Li₂Ba₄Cd₃As₆ in #63 by HSE06 -> calculated direct gap Eg^dir 1.03 eV
IrAg in #187, at the lattice parameters of IrCu by r²SCAN (remark: doubtful) -> intrinsic resistivity at 300 K 14.2 μΩ-cm
cesium hexafluoroniobate in #148 by r2SCAN0 -> calculated direct gap Eg^dir 9.13 eV, ρ_calc 3.91 g/cc, E_compound − E_competing phases -39 meV/atom
KNaRh2O4 in P2/m by r²SCAN -> calculated VBM–CBM gap 1.39 eV
LiGdCu₂As₂ in #164 by r²SCAN -> cell volume per atom 16.6 Å3/atom
Cs₂AgClF₈ in #71 by r2SCAN, of the electrons alone, at long wavelengths -> refr. index 1.608, birefringence magnitude 0.267
K₂Pd₃Se₄S₂ in #12 by r²SCAN -> ρ_calc 4.99 g/cc, E_compound − E_competing phases 35 meV/atom, atomisation energy per atom 3.39 eV/atom
Zr₅GeSb₃ in #193, pH: 7 by a Pourbaix diagram (r2SCAN, with tabulated energies of ions and oxides) -> Pourbaix decomposition energy at pH 7 and 1.23 V 7.29 eV/atom, atomic fraction lost to dissolution or gas evolution at pH 7 and 1.23 V (excluding O and H) 33 %, volume of O-bearing solid corrosion products normalized to the volume of material consumed (pH 7, 1.23 V) 1.1
K₃Au₂Hg in #63 by r2SCAN+rVV10, for the best-conducting or the mean polarisation -> lowest plasmon energy ħω_p (highest-conductivity or averaged polarization) 7.06 eV
α-MoO₃·H₂O by HSE06 -> calculated direct gap Eg^dir 4.75 eV
hexagonal hafnium diboride by GGA-PBEsol -> C33 470.9 GPa, C44 275.9 GPa, Hill-averaged Poisson ratio 0.138, aggregate compressional wave velocity VP 7.285 km/s, polycrystalline transverse sound velocity 4.720 km/s, elastic-constant Debye temperature TD 722.0 K [measured: Poisson's ratio 0.12 (AlB2 type), Debye temperature 550 K]
Fe₅Be₂P in #69 by r²SCAN -> ρ_calc 6.53 g/cc, E_compound − E_competing phases 45 meV/atom, atomisation energy per atom 4.46 eV/atom, DOS at EF 0.42 per eV per atom
Ba₂ZnSb₂ in #72 by HSE06 -> calculated direct gap Eg^dir 0.99 eV
Eu₂(CN₂)F₂ in #164 by r²SCAN (remark: the magnetic order is undecided) -> largest local moment 6.74 Bohr magnetons, magnetic polarization J 1.41 T, E(lowest non-FM order) − E(FM) 0.0 meV per magnetic atom
TiSiN₂F in #160 by r2SCAN+rVV10 -> photon-energy span of the optically clear window above the lowest-lying plasmon mode 1.59 eV, width of the hyperbolic energy window 1.08 eV, C* 15, perceptual lightness L* 36, red–green coordinate a* -1, CIE 1976 colour parameter b* -15
Al₃PNSb in #156 by PET-OMat-S (machine-learned potential) -> minimum optical phonon frequency ω_min at the Γ point (imaginary modes negative) 68.23 cm^-1
ScIr₅Zn₄ in #12 by r²SCAN -> ρ_calc 14.96 g/cc, atomisation energy per atom 4.95 eV/atom, DOS at EF 0.39 per eV per atom
LiBiAc₂I₆ in #8 by r2SCAN+D4 -> ρ_calc 5.79 g/cc, E_compound − E_competing phases 60 meV/atom
B4 zinc(II) oxide, [0001] axis strained uniaxially by +0.75% by vdW-DF-cx -> cell volume per atom 12.0 Å3/atom [measured: unstrained ZnO (P63mc): volume 11.90 Å³/atom (293 K, diffraction)]
β-PrIr₂Si₂ by PBEsol, Reuss's bound at 300 K -> Reuss-averaged bulk modulus at room temperature (PBEsol) 180 GPa
Gd₂Zn₆Ge₃ in #189 by r²SCAN -> shear modulus μ 57 GPa, elastic modulus 141 GPa
B2 ZrRu in #221, -3% equibiaxial strain in (001) by PET-MAD-S 1.6 (machine-learned potential) -> minimum optical phonon frequency ω_min at the Γ point (imaginary modes negative) 187.6 cm^-1
φ-AgIn₂ in #140 by r²SCAN -> ρ_calc 8.33 g/cc, E_compound − E_competing phases 19 meV/atom, atomisation energy per atom 2.60 eV/atom, DOS at EF 0.38 per eV per atom
BaCu2F8 in I422 by HSE06 -> calculated direct gap Eg^dir 4.13 eV